Crystal	Space group	System	Method	Remark	Result	lab value
hexagonal InY$_{4}$N$_{3}$	P6$_{3}$/mmc, no. 194	-	r2SCAN	-	electron occupation of the 2p subshell per nitrogen atom 4.2; E$_{F}$-referenced center of mass of the occupied N 2p partial DOS -3.51 eV	-
trigonal Ag$_{2}$Rh$_{3}$Sb	P-3m1, no. 164	under biaxial strain of +2.4% in the (0001) plane	PET-OMAD-S (machine-learned potential)	-	lowest Γ-point phonon frequency excluding acoustic modes (imaginary reported as negative) 74.90 1/cm	-
triclinic Rb$_{2}$Se$_{2}$O$_{5}$	P1, no. 1	-	r2SCAN	-	net magnetic moment μ 0.00 μB/atom	-
monoclinic ZnMg$_{3}$O$_{4}$	Cm, no. 8	-	a switching path (energies and Berry phases in r²SCAN+rVV10)	-	intrinsic ferroelectric switching field E$_{sw}$ 70.9 MV/cm	-
tetragonal Cu$_{3}$Sr$_{2}$O$_{2}$Se$_{2}$	I4/mmm, no. 139	-	r2SCAN	-	largest magnetic moment from the spin density integrated over an atomic sphere 0.41 μ_B	ordered moment = 0.39 μB (for Cu, 1.7 K, powder neutron diffraction)
CrB-type YbSi	Cmcm, no. 63	-	r2SCAN	-	stiffness coefficient c$_{11}$ 116 GPa; stiffness coefficient c$_{12}$ 36.1 GPa; stiffness coefficient c$_{13}$ 37.1 GPa; stiffness coefficient c$_{22}$ 142 GPa; stiffness coefficient c$_{23}$ 31.0 GPa; stiffness coefficient c$_{33}$ 148 GPa	-
Ga4Bi3As	P-43m	-	r²SCAN+rVV10	with spin-orbit coupling	formation energy with respect to competing phases 67 meV/atom	-
tetragonal PaCr$_{2}$NaO$_{8}$	I-4m2, no. 119	-	r2SCAN	-	shortest Cr–O distance 1.64 Å; shortest Pa–O distance 2.16 Å; shortest Na–O distance 2.31 Å	-
Hf4SbAsP2	P-6m2	-	r2SCAN	-	stiffness coefficient c$_{11}$ 208 GPa; stiffness coefficient c$_{12}$ 88.5 GPa; stiffness coefficient c$_{13}$ 101 GPa; stiffness coefficient c$_{33}$ 238 GPa; stiffness coefficient c$_{44}$ 126 GPa	-
rhombohedral Pb$_{4}$MgS$_{3}$Se$_{2}$	R3m, no. 160	-	HSE06	-	calculated energy band gap 1.13 eV	-
Ca3Al3SbSi2O14	P321	at 300 K	r2SCAN	-	median free path ℓ of the phonons that carry heat 2.0 nm; median v$_{g}$ (heat carriers) 2.2 km/s; median phonon scattering time for heat-carrying modes 0.97 ps	-
triclinic C$_{9}$H$_{9}$N$_{3}$O$_{2}$S$_{2}$	P-1, no. 2	-	r²SCAN+rVV10	-	energy spacing of the two uppermost valence bands 0.21 eV	-
hexagonal MoW$_{3}$S$_{8}$	P-6m2, no. 187	-	r²SCAN and r²SCAN+rVV10	-	largest linear electro-optic coefficient 0.09 pm/V; maximum electro-optic figure of merit n³r 4.64 pm/V; largest n³r divided by the dielectric constant along the field 0.35 pm/V	-
Cs5CuO2Te	P4/mmm	-	r2SCAN	-	V/N 38.1 A^3/atom	-
niobium tetratelluride (111)/hexagonal molybdenum disulfide (0001) interface	-	-	r²SCAN+rVV10	-	shortest nearest-neighbor distance across the interface 3.32 Å; interface dipole -0.225 eV	-
Be2SnSiP4	I-4	-	r2SCAN	-	stiffness coefficient c$_{16}$ 0.5 GPa	-
monoclinic Mo$_{2}$SmLiO$_{8}$	P2/c, no. 13	-	HSE06	4f levels left out	calculated lowest direct bandgap 4.59 eV; calculated E$_{g}$^SOC 4.58 eV	-
Im-3m Ta(100) on I-42m Cu2ZnGeS4(001)	-	-	r²SCAN+rVV10 with HSE06 band edges	this method failed a lab check: a barrier's change between two metals on one substrate	n-type barrier height 1.08 eV; p-type barrier height 0.58 eV	-
(110)-oriented orthorhombic ZnRhMg$_{2}$ surface	Cmcm, no. 63	terminated by half a layer of Zn over Mg	r2SCAN	-	vacuum work function 3.85 eV	-
triclinic CrRb$_{6}$F$_{12}$	P-1, no. 2	-	r²SCAN shifted to the HSE06 gap	-	n$_{∞}$ 1.47; ion-clamped dielectric constant 2.15; refractive index at 589 nm 1.49; Δn(λ → ∞) 0.084; birefringence at a wavelength of 589 nm 0.103; energy at which direct absorption first reaches 1 per micrometre 2.94 eV	-
rhombohedral HgMgBr$_{4}$	R-3m, no. 166	-	r²SCAN+rVV10	-	electron DOS effective mass 1.0 m0; effective density of states for electrons at room temperature 2.6e+19 cm⁻³; ΔE to next CB 2.35 eV; m$_{h}$* 2.3 m0; DOS effective mass m*$_{DOS}$ (holes) 4.7 m0; valence-band effective DOS at room temperature 2.6e+20 cm⁻³	-
SbO(AsO4)	P212121	(010) surface, ending in O over OAs, half a plane of O, O, Sb, O and O, from the bulk band edges	HSE06	-	VBM depth below vacuum 12.81 eV	-
monoclinic Tb$_{6}$Cs$_{2}$N$_{2}$Te$_{7}$	C2/m, no. 12	-	r²SCAN+rVV10	-	electron occupation of the 5s subshell per tellurium atom 1.7; normalized first moment of the occupied Te 5s projected density of states about the VBM -10.50 eV; electron occupation of the 5p subshell per tellurium atom 4.7; normalized first moment of the occupied Te 5p projected density of states about the VBM -1.98 eV	-
orthorhombic InAsS$_{3}$	Pnma, no. 62	-	r2SCAN	-	r2SCAN gap without SOC 1.13 eV	-
H	P63/mmc	at 1 GPa	HSE06+D3	doubtful: two programs disagree under rVV10	lowest Γ-point phonon frequency excluding acoustic modes (imaginary reported as negative) -192.7 1/cm	-
Cu6AlSi	Pmm2	-	r2SCAN	-	CIELAB lightness 75; CIELAB red-green coordinate a* 27; b* 2; chroma C* 27	-
(201)-oriented monoclinic HgTlSe surface	P2$_{1}$/c, no. 14	-	r2SCAN	-	surface energy 0.17 J m⁻²	-
rhombohedral GeTaP$_{3}$O$_{12}$	R3c, no. 161	-	r2SCAN	-	maximum electronic contribution to the Pockels coefficient 0.99 pm/V	-
orthorhombic Y$_{2}$SrO$_{4}$	Cmcm, no. 63	missing Y atom (V$_{\mathrm{Y}}$)	HSE06	-	transition level ε(+3/+2) measured from the VBM 0.56 eV; transition level ε(+3/+2) measured down from the CBM 4.14 eV; transition level ε(+2/+1) measured from the VBM 0.84 eV; transition level ε(+2/+1) measured down from the CBM 3.86 eV; transition level ε(+1/0) measured from the VBM 1.03 eV; transition level ε(+1/0) measured down from the CBM 3.67 eV	-
orthorhombic V$_{2}$HgO$_{6}$	Pbca, no. 61	-	HSE06	-	calculated energy band gap 3.41 eV	-
VMoIr6	P-6m2	Cu substituting for Ir (site 2 of 2), 8.33% Cu	r²SCAN+SOC	-	density of states within about 0.4 eV of the Fermi energy 0.597 states/eV per atom	-
monoclinic Au$_{2}$Sr$_{2}$Ge	C2/m, no. 12	-	r2SCAN	-	mean net atomic charge of Sr from Bader analysis 1.42 e; mean net atomic charge of Au from Bader analysis -1.12 e; mean net atomic charge of Ge from Bader analysis -0.59 e	-